Simulation summary

1. amorphous La2O3, holes trapped by the film itself, mean over sites: r2SCAN meta-GGA (remark: the same calculation in HSE06 failed its lab check; a learned potential made the glass) transition level ε(+2/+1) measured from the VBM 0.80 eV, transition level ε(+1/0) measured from the VBM 0.21 eV, transition level ε(+2/0) measured from the VBM 0.51 eV
2. C5H4O2N4 (P-1): r2SCAN+rVV10 Pugh's ductility index (B/G) 1.87, longitudinal wave velocity 4.45 km/s, shear sound velocity 2.49 km/s, average sound speed v_avg 2.77 km/s, TD 394 K, κ_min 1.2 W/(m K)
3. LaPSe₃ (P2₁/m, no. 11): r2SCANh calculated electronic band gap 1.9 eV
4. C₁₁H₉NO₄ (P1̄, no. 2): r2SCAN+rVV10 ΔE_hull 176 meV per atom, atomisation energy per atom 5.25 eV/atom, ρ 1.59 g cm⁻³
5. SiSn (P4̄m2, no. 115): r2SCAN meta-GGA wavenumber of the lowest-lying optical phonon at the Brillouin zone centre (negative if imaginary) 43.34 cm-1, Tr(κL)/3 at 300 K 17.77 W/(m K), κ_lat ⊥ c at 300 K 21.02 W/(m K), mean phonon thermal conductivity κph at 300 K, excluding phonon-isotope scattering 19.22 W/(m K)
6. plumbic oxide (I4₁/amd, no. 141): r2SCAN+D3(BJ) mean atomic volume 16 A^3/atom [experiment: PbO2 (P42/mnm): volume = 13.88 Å³/atom (diffraction)]
7. Zr8O7Se9 (R3), no spin: r2SCANh calculated direct band gap 2.34 eV, ρ 6.11 g cm⁻³
8. Cr3Mn4 (I4/mmm): MEAM (force field) mean atomic volume 12 A^3/atom
9. rhombohedral CuGaO₂ (011̄2) deposited on monoclinic Ga₂O₃ (100), fit 2: r2SCAN+rVV10 with HSE06 band edges ΔEv (CuGaO₂ relative to Ga₂O₃) 2.60 eV, ΔEc (CuGaO₂ relative to Ga₂O₃) 0.870 eV
10. Ni₃Mo₂O₈(TeO₃) (C2/m, no. 12): r2SCAN+U shear elastic modulus 52.7 GPa, Young's modulus E 136 GPa, Poisson's coefficient ν 0.29, ρ 5.40 g cm⁻³, incompressibility K 103 GPa, AU 0.26
11. MgNbNi₂ (P4/mmm, no. 123): r2SCAN meta-GGA dNN(Mg–Ni) 2.64 Å, dNN(Nb–Ni) 2.67 Å
12. Nb4Ni2N (Fd-3m): r2SCAN meta-GGA bulk elastic modulus 233 GPa
13. Cs₂RbHg₂Br₇ (I4/mmm, no. 139): r2SCAN+rVV10 DOS effective mass md* of the conduction band 0.37 m₀, Nc at 300 K 5.6e+18 cm⁻³, spacing of the two lowest CBs 1.72 eV, hole effective mass 0.96 m₀, mdh* 3.0 m₀, effective density of states in the valence band at 300 K 1.3e+20 cm⁻³
14. ErTmO₂Se (P2₁/m, no. 11): r2SCAN meta-GGA ΔEf -3.5 eV/atom
15. FeNi₂ZnN (P4/mmm, no. 123): r2SCAN meta-GGA ΔEf -0.2 eV/atom
16. Ba₃Sn₂P₄ (P2₁/c, no. 14), Ge replacing P (Ge_{P}), site 4e at 0.47 0.07 0.28: r2SCAN+rVV10 with HSE06 band edges photoluminescence linewidth at 300 K for recombination of a conduction-band electron with the defect in charge state 0 0.23 eV